Calculated properties

YHTe in P-6m2 by r2SCAN+rVV10 => calculated smallest direct gap 1.90 eV
F6PbSr2 in P-3m1, trigonal by HSE06 hybrid DFT => calculated smallest direct gap 6.44 eV
Na2PtS2 in Immm, orthorhombic by HSE06 hybrid DFT => calculated smallest direct gap 2.66 eV
2H-tungsten(IV) selenide in P63/mmc, hexagonal by HSE06 hybrid DFT => calculated smallest direct gap 2.03 eV; vs measured: smallest direct gap 1.62 eV (300 K, piezoreflectance)
Cl2RbTl in P4/mmm, tetragonal by HSE06 hybrid DFT => calculated smallest direct gap 4.62 eV
Br4Ca2Cl3Cs3 in I4/mmm, tetragonal by r2SCAN0 => calculated smallest direct gap 7.12 eV, D_calc 3.32 g/cm³, E_compound − E_competing phases 35 meV atom⁻¹
FeHO6Si2 in C2, monoclinic by r2SCAN+U => calculated smallest direct gap 3.30 eV
Lu2O6SrTh in Pmc21, orthorhombic by r2SCAN meta-GGA => calculated smallest direct gap 4.76 eV